Calculated properties

Ti₂AuAg₃ [P4mm], at the lattice parameters of Sc₂AuAg₃ by HSEsol -> largest spin moment on one atom 0.782 μB
NaBa2Ni3O6 [Fmmm] by PBEsol+SOC -> largest spin moment on one atom 0.337 μB, largest orbital moment on one atom, in size 0.042 μB
Mn₂FeIr₂CoAl₂ [P4̄m2] by HISS -> largest spin moment on one atom 4.126 μB
Ni₂SiO₄ spinel by AM05+SOC -> largest spin moment on one atom 1.537 μB, largest orbital moment on one atom, in size 0.162 μB; vs expt.: Ni2SiO4 (Pnma): ordered moment = 2.03 μB (for Ni, 2 K, neutron powder diffraction)
FeVF₆ [Fm3̄m], at the lattice parameters of FeNbF₆ by DFT-LDA -> largest spin moment on one atom 3.833 μB
Fr₂CuCl₅ [P4/mmm] by GGA-PBEsol (remark: doubtful: the k-mesh, or the interpolation on it, may be too coarse) -> largest spin moment on one atom 0.287 μB
MnTa₂F₁₂ [P1̄], isolated sheet, 1 monolayer by r2SCAN+rVV10 -> largest spin moment on one atom 4.422 μB
Cu₂MoCl₆ [R3̄], +0.75% isotropic strain within the (0001) plane by HSE06+D3(BJ) -> largest spin moment on one atom 1.783 μB
Na₂Li₂IrO₄ [C2/m], (001) surface, 6.0-Å-thick slab by GGA-PBEsol -> largest spin moment on one atom 0.517 μB
Y₂MnS₄ [Fd3̄m], +2% uniaxial strain parallel to [001] by HSE -> largest spin moment on one atom 4.306 μB
Ni₂GeO₄ [Fd3̄m], [110] axis strained by +3%, remaining dimensions unchanged by GGA-PBEsol -> largest spin moment on one atom 1.547 μB, energy relative to the unstrained cell 7.882 meV/atom, uniaxial stress, positive in tension 8.658 GPa; vs expt.: unstrained Ni2GeO4 (spinel, Fd-3m): ordered moment = 2.2 μB (for Ni, neutron diffraction)
CuS₂C₂O₆H₆ [P1̄] by PBE0 -> largest spin moment on one atom 0.782 μB
CuAlF₆ [R3̄] by HISS -> largest spin moment on one atom 1.427 μB
K₂MnS₂ [Ibam] by PBEsol+U -> largest spin moment on one atom 4.492 μB; vs expt.: ordered moment = 2.279 μB (orthorhombic K2MnS2 type, single crystal, for Mn, 4 K, single-crystal neutron diffraction)
K₂PbO₂ [P1̄], F_O (site 1 of 4), 1 out of 16 by r2SCAN+rVV10 (remark: doubtful: the result may have an error that comes from the set-up or the analysis) -> largest spin moment on one atom 0.076 μB
Na₂IrF₆ [P3̄1m], -0.5% isotropic strain within the (0001) plane by r2SCAN+rVV10 -> largest spin moment on one atom 0.600 μB